{"compound": "Al3As2Sb", "space_group": "P31m", "system": "fixed Ga3As2Sb cell", "method": "PBEsol+D3(BJ)", "calculated smallest valence-to-conduction band gap at the same k-point [eV]": 0.860}
{"compound": "C5FeO5", "space_group": "C2/c", "system": "P = 2 GPa", "method": "DFT (LDA)", "calculated smallest valence-to-conduction band gap at the same k-point [eV]": 3.491}
{"compound": "Cu2CdO4", "space_group": "I4_1/a", "system": "-1.5% equibiaxial strain in (001)", "method": "DFT-r2SCAN", "calculated smallest valence-to-conduction band gap at the same k-point [eV]": 0.545}
{"compound": "C26H8F4N4S2", "space_group": "P2_1/c", "system": "P = 1 GPa", "method": "sX-LDA", "calculated smallest valence-to-conduction band gap at the same k-point [eV]": 0.484}
{"compound": "CsKPdGe2", "space_group": "P-6m2", "method": "DFT-HSE06", "calculated smallest valence-to-conduction band gap at the same k-point [eV]": 0.893}
{"compound": "KLiS", "space_group": "P-6m2", "method": "DFT-HSE06", "calculated smallest valence-to-conduction band gap at the same k-point [eV]": 3.753}
{"compound": "Ga2Al2B3P7", "space_group": "I-4m2", "method": "r²SCAN0+SOC", "calculated smallest valence-to-conduction band gap at the same k-point [eV]": 2.283}
{"compound": "NaCaHgSb", "space_group": "F-43m", "method": "HSEsol", "calculated smallest valence-to-conduction band gap at the same k-point [eV]": 0.642}
{"compound": "cubic germanium monotelluride", "method": "DFT-r2SCAN", "calculated smallest valence-to-conduction band gap at the same k-point [eV]": 0.188}
{"compound": "calcium nitride hydride (11-20)", "space_group": "R-3m", "system": "10.6 Å thick film", "method": "DFT-r2SCAN", "calculated smallest valence-to-conduction band gap at the same k-point [eV]": 1.591}
{"compound": "NaGaIn2Br6", "space_group": "R-3", "method": "DD-PBE0", "calculated smallest valence-to-conduction band gap at the same k-point [eV]": 3.336}
{"compound": "CdZn3O4", "space_group": "R3m", "system": "-2.4% equibiaxial strain in (11-20)", "observed": "CdZn3O4 (alloy, P63mc): band gap = 2.46 eV (film, near-band-edge luminescence)", "method": "DFT-HSE06", "calculated smallest valence-to-conduction band gap at the same k-point [eV]": 1.677, "avg. in-plane stress (+ = tension) [GPa]": -4.650}
{"compound": "PbSnSe2", "system": "isolated sheet", "method": "DFT-HSE06", "calculated smallest valence-to-conduction band gap at the same k-point [eV]": 1.454}
{"compound": "Si3P4", "space_group": "P6_3/m", "method": "DFT-HSE06", "calculated smallest valence-to-conduction band gap at the same k-point [eV]": 0.563}
{"compound": "cubic Tl2SiF6", "space_group": "Fm-3m", "method": "B3PW91", "calculated smallest valence-to-conduction band gap at the same k-point [eV]": 6.601}
{"compound": "t-zirconium dioxide", "system": "+2.25% shear, axes [001] and [110]", "observed": "ZrO2 (tetragonal, P42/nmc): smallest direct gap = 5.87 eV (film, nanostructure, 5 nm layers in Al2O3 nanolaminate, Al2O3 absorption subtracted, optical transmission and reflection)", "method": "DFT-r2SCAN", "calculated smallest valence-to-conduction band gap at the same k-point [eV]": 4.684}
{"compound": "Pb2Cd2S3Se", "space_group": "R-3m", "system": "+3.6% shear, axes [1-100] and [0001]", "method": "DSH+SOC", "calculated smallest valence-to-conduction band gap at the same k-point [eV]": 1.070}
{"compound": "BaPb2Te3", "space_group": "P-3m1", "method": "DD-r²SCANH", "calculated smallest valence-to-conduction band gap at the same k-point [eV]": 1.845, "median optical transition energy [eV]": 3.455}
{"compound": "Ge3S2Te", "space_group": "P-3m1", "method": "DFT-HSE06", "calculated smallest valence-to-conduction band gap at the same k-point [eV]": 0.437}
{"compound": "HgMg3S3Te", "space_group": "R3m", "method": "DFT-HSE06", "calculated smallest valence-to-conduction band gap at the same k-point [eV]": 0.943}
{"compound": "C2N2Se3", "space_group": "Pnma", "system": "fixed C2N2S3 cell", "method": "r²SCAN+D3(BJ)", "calculated smallest valence-to-conduction band gap at the same k-point [eV]": 2.083}
{"compound": "skippenite (Bi2Se2Te)", "system": "[0001] axis strained uniaxially by +2.4%", "observed": "unstrained Bi2Se2Te (alloy, R-3m): band gap = 0.25 eV (ARPES at 10-80 K)", "method": "HSEsol", "calculated smallest valence-to-conduction band gap at the same k-point [eV]": 1.413, "median optical transition energy [eV]": 2.885}
{"compound": "BaAg2SiSe4", "space_group": "I-42m", "method": "DFT-HSE06", "calculated smallest valence-to-conduction band gap at the same k-point [eV]": 1.974, "hole effective mass (harmonic mean over directions) [mₑ]": 0.423}
{"compound": "sulfuric acid", "space_group": "C2/c", "system": "P = 3 GPa", "method": "r²SCAN+D3(BJ)", "calculated smallest valence-to-conduction band gap at the same k-point [eV]": 7.743}
{"compound": "SrCaO4", "space_group": "C2", "system": "-1.5% equibiaxial strain in (001)", "method": "DFT-PBEsol", "calculated smallest valence-to-conduction band gap at the same k-point [eV]": 3.368}
{"compound": "CaMgSbI", "system": "isolated sheet, parallel-stacked bilayer, I on top of Ca", "method": "HSEsol", "calculated smallest valence-to-conduction band gap at the same k-point [eV]": 2.732}
{"compound": "barium carbonate", "space_group": "Ama2", "system": "fixed SrCO3 cell", "method": "DFT-HSE06", "remark": "doubtful: a control may not isolate what it is meant to, or may not be quite as described", "calculated smallest valence-to-conduction band gap at the same k-point [eV]": 6.181}
{"compound": "Li6AsBi", "space_group": "P-6m2", "method": "DFT-PBEsol", "calculated smallest valence-to-conduction band gap at the same k-point [eV]": 1.039}
{"compound": "LaSO", "space_group": "Cmce", "system": "-2.4% equibiaxial strain in (010)", "method": "PBE0@PBE", "calculated smallest valence-to-conduction band gap at the same k-point [eV]": 4.046}
{"compound": "Mo2S2SeTe", "system": "isolated sheet, +0.8% equibiaxial in-plane strain", "method": "r²SCAN+rVV10", "calculated smallest valence-to-conduction band gap at the same k-point [eV]": 1.478}
{"compound": "HfSSe", "space_group": "P3m1", "method": "LDA (VWN)", "calculated smallest valence-to-conduction band gap at the same k-point [eV]": 0.945}
{"compound": "lithia", "space_group": "P4_2/mnm", "system": "[100] axis strained uniaxially by +0.75%", "method": "DFT-HSE06", "calculated smallest valence-to-conduction band gap at the same k-point [eV]": 5.189}